## Al8Fe4Dy [I4/mmm]
r²SCAN results
bulk modulus K: 119 GPa

## R-3m Al4C3(0001) covered by P4_2/mnm MoO2(101)
r2SCAN+rVV10 results
minimum distance across the interface d_min: 1.85 angstrom
interfacial dipole: -0.149 eV

## GaPd2 [Pnma]
B3LYP results
enthalpy of formation: -0.7 eV atom⁻¹
measured: formation enthalpy -193 kJ/mol (by high-temperature direct synthesis calorimetry)

## BeBaSbH [P3m1]
PET-OMAD-S (machine-learned potential) results
c44: 38.88 GPa
ν (Hill average): 0.206
isotropic aggregate VP: 4.128 km s⁻¹
transverse sound velocity vt of the polycrystalline aggregate: 2.513 km s⁻¹
elastic Debye temperature θD: 302.0 K

## Fd-3m HfW2(110) on F-43m ZrCoBi(110)
r2SCAN+rVV10 results
remark: this method failed a lab check: work of separation
ideal work of separation: 3.61 J m⁻²

## La2Rh4AuAs3 [P-4m2]
r²SCAN results
mean La Bader volume: 20.6 Å3
mean Rh Bader volume: 18.6 Å3
mean Au Bader volume: 19.9 Å3
mean As Bader volume: 18.0 Å3

## AuCuPd [Cmcm]
r²SCAN results
Pd-site Vzz: -2.29 ×10²¹ V/m²
asymmetry parameter of the electric field gradient at Pd: 0.15
magnitude of the Pd quadrupole coupling constant: 36.6 MHz
highest pure quadrupole resonance frequency of palladium: 10.9 MHz
Cu-site Vzz: 1.42 ×10²¹ V/m²
asymmetry parameter of the electric field gradient at Cu: 0.65

## Zn6TiZr [P-6m2]
r²SCAN results
reflectance at a wavelength of 450 nm: 49 %
reflectance at a wavelength of 550 nm: 49 %
reflectance at a wavelength of 633 nm: 50 %
reflectance at a wavelength of 650 nm: 53 %

## Rh9Sr2B6 [P6/mmm]
r²SCAN results
mean Sr Bader volume: 17.0 Å3
mean Rh Bader volume: 17.3 Å3
mean B Bader volume: 7.7 Å3

## AgNb2Se4 [P3m1]
r2SCAN+rVV10 results
enthalpy of formation: -0.8 eV atom⁻¹

## ZnSeO4 [Pmn2_1]
HSE06 results
calculated energy gap: 4.5 eV

## RbKO [P4/nmm]
revPBE0 results
calculated smallest valence-to-conduction band gap at the same k-point: 3.515 eV

## Ag2S [Cmcm]
r²SCAN results
S-site Vzz: -1.47 ×10²¹ V/m²
asymmetry parameter of the electric field gradient at S: 0.20
magnitude of the S quadrupole coupling constant: 2.46 MHz
highest pure quadrupole resonance frequency of sulfur: 1.24 MHz

## clinopyroxene ZnCaGe2O6, aluminum substitutional on germanium (AlGe)
r2SCAN with HSE06 band edges results
remark: further charges may be stable
emission linewidth at 300 K for electron capture by the 0 charge state: 0.67 eV

## C6H2Br2ClF [P2_1/c]
r²SCAN results
r2SCAN band gap without spin-orbit coupling: 3.85 eV

## V4Mn2Ba3O14F2 [C2/m]
HSE06 results
high-frequency dielectric constant: 3.44
index of refraction (n): 1.85
Δn: 0.123
normal-incidence reflectivity from ε∞: 0.090
electronic dipole polarizability: 39.1 Å³ per formula unit

## ScCo2NiB [P4/mmm]
r²SCAN results
bulk modulus K: 151 GPa

## Zr4TiTe8 [R-3m]
HSE06 results
calculated energy gap: 0.0 eV

## SnLa3K3S8 [R-3m]
r2SCAN + spin-orbit coupling results
r2SCAN band gap with spin-orbit coupling: 1.21 eV

## TiNi15Sb4 [P4/mmm]
r²SCAN results
Ti 3d projected DOS at the Fermi level (states/eV per Ti atom): 0.46
Ni 3d projected DOS at the Fermi level (states/eV per Ni atom): 0.81
Sb 5s projected DOS at the Fermi level (states/eV per Sb atom): 0.019
Sb 5p projected DOS at the Fermi level (states/eV per Sb atom): 0.59

## WBaF8 [P2_12_12_1]
r²SCAN results
calculated density: 5.41 g/cm^3
E_compound − E_competing phases: -31 meV per atom
energy of cohesion: 5.01 eV atom⁻¹

## Ga2Ti2Zr [P4/mbm]
r²SCAN results
d ln μ/d ln V of the magnetic moment μ: 3.80
inverse volume compressibility: 112 GPa

## PtDySb [F-43m], nitrogen substitutional on antimony (NSb)
r2SCAN with HSE06 band edges results
number of unpaired electrons in the 0 charge state: 0.00
number of unpaired electrons in the -1 charge state: 1

## P4/mmm NbIr(101)/Pnma GdScO3(110) interface
r2SCAN+rVV10 with HSE06 band edges results
remark: this method failed a lab check: a barrier's change between two metals on one substrate; 4f levels left out
n-type Schottky barrier: 2.48 eV
p-type Schottky barrier: 3.80 eV

## UB4 [P4/mbm]
r²SCAN results
n(U 6d) per atom summed over filled states: 2.3
mean energy of the filled uranium 6d states measured from the Fermi level: -4.52 eV
n(U 5f) per atom summed over filled states: 3.0
mean energy of the filled uranium 5f states measured from the Fermi level: -0.82 eV
n(B 2p) per atom summed over filled states: 2.3
mean energy of the filled boron 2p states measured from the Fermi level: -5.25 eV

## HfScNaSe4 (001) [P2_1/m]
r²SCAN results
surface energy σ: 0.2 J m⁻²

## Cr2Mo4O9 [P-3c1]
r2SCAN+U results
calculated density: 6.24 g/cm^3
E_compound − E_competing phases: 6 meV per atom

## USc2Tl3S6 [C2/m]
r²SCAN results
absolute local spin moment on U including SOC: 2.23 μB

## TaCu3Po4 [P-43m]
r2SCAN+rVV10 results
V/N: 28 Å³/atom

## Nb2SnAgS4 [P-3m1]
r²SCAN results
elastic tensor component C11: 152 GPa
elastic tensor component C12: 43.3 GPa
elastic tensor component C13: 36.5 GPa
elastic tensor component C33: 228 GPa
elastic tensor component C44: 10.6 GPa
elastic tensor component C14: 0.2 GPa

## Hf2Si on Si(001), with segregated Ir
r2SCAN with HSE06 band edges results
remark: this method failed its lab check
n-type Schottky barrier: 0.47 eV
p-type Schottky barrier: 0.65 eV

## MnO [R-3m], -3.6% biaxial strain in the (0001) plane
LDA results
largest local spin magnetic moment μ_spin: 4.531 μB
measured: unstrained MnO (NaCl type, rhombohedrally distorted, R-3m): ordered moment 4.7 μB (for Mn)